Pr2Fe17N3 (R-3m, hexagonal axes, Z = 3) | lab-measured | volume of the conventional unit cell 841.9 Å³
AgBr (Fm-3m, 8 atoms per cell, diffraction) | lab-measured | volume of the conventional unit cell 192.5 Å³
C8H10Cl2O2Ru (P-1, Z = 2, 150 K, diffraction) | lab-measured | volume of the conventional unit cell 468.5 Å³
Si6Ni3Au (R-3m, hexagonal axes, Z = 3, single crystal, single-crystal X-ray diffraction) | lab-measured | volume of the conventional unit cell 416.7 Å³
Na2CuSi4O10 (P-1, 34 atoms per cell, diffraction) | lab-measured | volume of the conventional unit cell 427.6 Å³
C8H6Cl2LiN2O5 (P-1, 48 atoms per cell, 120 K, diffraction) | lab-measured | volume of the conventional unit cell 579.3 Å³
La2O3 (P-3m1, 5 atoms per cell) | lab-measured | volume of the conventional unit cell 82.17 Å³
TiPt3 (D0_24, P63/mmc, 16 atoms per cell) | lab-measured | volume of the conventional unit cell 238 Å³
Cu2MnIn (L2_1 (Heusler), Fm-3m, 16 atoms per cell) | lab-measured | volume of the conventional unit cell 236.8 Å³
LiNbO3 (R-3, hexagonal axes, Z = 6, powder, Powder X-ray Rietveld refinement) | lab-measured | volume of the conventional unit cell 337.7 Å³
Na2PtC2 (P-3m1, Z = 1, powder) | lab-measured | volume of the conventional unit cell 91.4 Å³
TbTiSi (P4/nmm, Z = 2, diffraction) | lab-measured | volume of the conventional unit cell 122.6 Å³
Cs3Ti2Br9 (P63/mmc, Z = 2, single crystal, 296 K, single-crystal X-ray diffraction) | lab-measured | volume of the conventional unit cell 962.4 Å³
BeH8N2O10 (I-42d, 84 atoms per cell, diffraction) | lab-measured | volume of the conventional unit cell 846.5 Å³
H7C6BrNCl (Pca21, 64 atoms per cell, 200 K, diffraction) | lab-measured | volume of the conventional unit cell 764.2 Å³
Pr2Te4MoO14 (P-1, Z = 2, 293 K, diffraction) | lab-measured | volume of the conventional unit cell 673.1 Å³